{"formula": "Co2ITb2", "sg": "P6_3/mmc, #194", "xc": "r²SCAN", "mean Bader basin volume (Tb) [Å³]": 19.2, "mean Bader basin volume (Co) [Å³]": 19.3, "mean Bader basin volume (I) [Å³]": 39.9}
{"formula": "Pb3U", "sg": "Pm-3m, #221", "xc": "r²SCAN", "electrons per atom (filled shells, Pb 6p)": 2.3, "band centre from the Fermi level (filled shells, Pb 6p) [eV]": -2.71}
{"formula": "CuO6P2", "sg": "C2/c, #15", "case": "T = 300 K", "xc": "r²SCAN", "cubic forces at classical thermal displacements percent of harmonic": 13}
{"formula": "PbMo2O5(SeO3)2", "sg": "P-1", "xc": "r²SCAN+rVV10", "mean Bader charge (Pb) [e]": 1.57, "mean Bader charge (Mo) [e]": 2.79, "mean Bader charge (Se) [e]": 2.11, "mean Bader charge (O) [e]": -1.03}
{"formula": "Al3CrSi2Zr3", "sg": "P-62m, #189", "xc": "SevenNet-l3i5 (machine-learned potential)", "formation energy [eV per atom]": -0.60}
{"formula": "CoCuS4Ti", "sg": "Imma, #74", "xc": "r²SCAN", "field gradient Vzz (Cu) [×10²¹ V/m²]": -2.28, "field gradient's asymmetry (Cu)": 0.83, "quadrupole coupling size (Cu) [MHz]": 12.1, "highest NQR line (Cu) [MHz]": 6.71, "field gradient Vzz (Co) [×10²¹ V/m²]": -0.73, "field gradient's asymmetry (Co)": 0.19}
{"formula": "C14 ZrAl2", "sg": "P63/mmc", "xc": "LDA", "formation energy [eV per atom]": -0.55, "lab value": "formation enthalpy = -168.9 kJ/mol, or -0.5835 eV/atom (C14 Laves, MgZn2 type (hP12), 298 K, solution calorimetry in liquid Al)"}
{"formula": "Pd(IO3)2", "sg": "Pbca", "xc": "HSEsol", "formation energy [eV per atom]": -0.28}
{"formula": "Ni2TaTe2", "sg": "Pnma, #62", "xc": "HSE", "calculated band gap [eV]": 0.00}
{"formula": "P4_12_12 MgAs4(101) on Pnma LaAsTe(100)", "xc": "r²SCAN+rVV10 with HSE06 band edges", "valence offset (film less substrate) [eV]": -0.137, "conduction offset (film less substrate) [eV]": 0.811}
{"formula": "SiSn2Sr6", "sg": "P-62m, #189", "case": "(10-10)-oriented surface, d_slab = 14.9 Å", "xc": "r²SCAN", "surface energy [J/m²]": 0.63}
{"formula": "PtSe6V2", "sg": "C2/m, #12", "xc": "r²SCAN+rVV10", "sizes of spin moments (with spin-orbit coupling, V) [μB]": 1.31}
{"formula": "MoN6W2", "sg": "C222, #21", "case": "external pressure of 1 GPa", "xc": "HSE03+SOC", "calculated smallest direct gap [eV]": 1.399}
{"formula": "MnNi", "sg": "P4/mmm, #123", "xc": "revPBE+D3", "remark": "in its own antiferromagnetic order", "magnetic moment [μB per atom]": 0.00}
{"formula": "Fr5IrO6", "sg": "C2/m, #12", "xc": "r²SCAN", "sizes of spin moments (with spin-orbit coupling, Ir) [μB]": 0.69, "net spin moment (with spin-orbit coupling) [μB per formula unit]": 1.85}
{"formula": "Fe2CrSe4", "sg": "Cm", "xc": "r²SCAN", "volume [Å³ per atom]": 19.4}
{"formula": "Al0.625Ga0.375As0.5Sb0.5/In0.25Al0.375Ga0.375As heterojunction, strained to InP (001)", "xc": "HSE06 with spin–orbit coupling", "electron barrier from the first layer into the second [eV]": -0.605, "hole barrier from the first layer into the second [eV]": 0.233, "calculated first layer's gap [eV]": 1.558, "calculated second layer's gap [eV]": 1.185}
{"formula": "EuAg2Zn3", "sg": "P6/mmm", "xc": "r²SCAN", "site moments (Eu) [μB]": 6.82}
{"formula": "CaLi2Se4U", "sg": "P2/m, #10", "xc": "r²SCAN", "mean Bader charge (Li) [e]": 0.91, "mean Bader charge (Ca) [e]": 1.48, "mean Bader charge (U) [e]": 1.98, "mean Bader charge (Se) [e]": -1.32}
{"formula": "Br6KMgV", "sg": "C2/c, #15", "xc": "r²SCAN+U+rVV10", "energy above hull [meV/atom]": 27, "density [g/cm³]": 3.56}
{"formula": "Hf2HgPd3", "sg": "P4mm, #99", "xc": "r²SCAN", "permittivity at 633 nm (ε1)": 10, "permittivity at 633 nm (ε2)": 13}
{"formula": "HfS3", "sg": "Cmcm", "xc": "HSE06 with spin–orbit coupling", "undoped Seebeck coefficient (900 K) [μV/K]": -455}
{"formula": "B3H2Na3O7", "sg": "Pnma, #62", "xc": "r²SCAN", "rms displacement at 298 K (B, a) [Å]": 0.086, "rms displacement at 298 K (B, b) [Å]": 0.106, "rms displacement at 298 K (B, c) [Å]": 0.084, "rms displacement at 298 K (O, a) [Å]": 0.094, "rms displacement at 298 K (O, b) [Å]": 0.131, "rms displacement at 298 K (O, c) [Å]": 0.092}
{"formula": "Au5MnZn4", "sg": "P4/mmm, #123", "xc": "r²SCAN", "shear modulus [GPa]": 24.2, "Young's modulus [GPa]": 68.4, "Poisson ratio": 0.41, "density [g/cm³]": 13.7, "hydrostatic bulk modulus [GPa]": 132, "universal anisotropy index": 8.6}